Formula & Space group & Case & Theory & Atomic volume [Å3/atom] & observed \\
\hline
Sr2AgIn6 & C2/m & - & r2SCAN & 27.5 & - \\
ZrTaC2 & R-3m & - & PBEsol & 11.7 & - \\
Zr2TiNiSi4 & Pm & - & r2SCAN & 15.4 & - \\
TiMo3S4Te4 & P3m1 & +0.5% axial strain in the [11-20] direction & HSE06+D3(BJ) & 20.0 & - \\
CsYCdCl6 & P312 & - & HSE06 & 35.8 & - \\
La3PdAl3Si2 & P-62m & - & HSE03 & 22.1 & - \\
RbNaFe2Br8 & C2/m & - & r2SCAN+U+rVV10 & 34.2 & - \\
Zn4STe3 & R3m & - & HSE06 & 26.7 & - \\
C8H16N2O8S2 & P2_1/c & - & r2SCAN+rVV10 & 9.3 & - \\
Ca2ZnO2Br2 & C2/m & - & r2SCAN & 19.5 & - \\
calcium iridate & Cmcm & - & HSE06 & 11.3 & volume = 11.30 Å³/atom (100 K, diffraction) \\
SrCa2Sn3N6 & P-3m1 & - & r2SCAN+rVV10 & 13.4 & - \\